Simulation summary

According to RPBE, cubic Sr2Si (space group Fm-3m) has a V/N of 38.5 Å³ per atom. Measurements on Sr2Si (Pnma) find a volume of 33.35 Å³/atom (diffraction).

According to r2SCAN+rVV10, MnSbTe2Br (space group #156) has a V/N of 30.0 Å³ per atom.

At the r2SCAN level, W3P (space group #121) shows a V/N of 14.5 Å³ per atom.

At the r2SCAN level, SrCu2(BO3)2 (space group I-42m) shows a V/N of 12.3 Å³ per atom. When it is measured, the volume is 12.21 Å³/atom (100 K, diffraction).

At the r2SCAN level, LuCu2ScO4 (space group #164) shows a V/N of 13.6 Å³ per atom.

At the PBE+D3(BJ) level, B3 zinc monoxide (-1.2% uniaxial deformation along [110]) shows a V/N of 12.1 Å³ per atom. When unstrained ZnO (P63mc) is measured, the volume is 11.90 Å³/atom (293 K, diffraction).

At the r2SCAN+rVV10 level, Bi2NBr2F (space group P-4m2) shows a V/N of 21.3 Å³ per atom.

According to r2SCAN, Th3P4-type Th3Sb4 has a V/N of 30.3 Å³ per atom. As measured, it has a volume of 29.51 Å³/atom (diffraction).

At the EAM (force field) level, alpha2-trititanium aluminide shows a V/N of 17.8 Å³ per atom. In experiments on it, the volume is 16.72 Å³/atom (300 K, diffraction).

At the r2SCAN level, BaTl2Ga2 (space group #139) shows a V/N of 27.4 Å³ per atom.

At the r2SCAN level, NiTeSe (space group #198) shows a V/N of 19.4 Å³ per atom.

At the r2SCAN level, NiCuSi (space group #189) shows a V/N of 11.8 Å³ per atom.

At the PBE+D3(BJ) level, cubic boron monoarsenide shows a V/N of 13.6 Å³ per atom. Measurements on BAs (F-43m) find a volume of 13.63 Å³/atom (diffraction).

At the PBE level, ordered Sr0.5Ca0.5S (space group #123) shows a V/N of 25.9 Å³ per atom.

According to PBE, Pd3Pb2S2 (space group #51) has a V/N of 21.8 Å³ per atom.

At the r2SCAN level, ZrPd2Si2 (space group #139) shows a V/N of 15.8 Å³ per atom.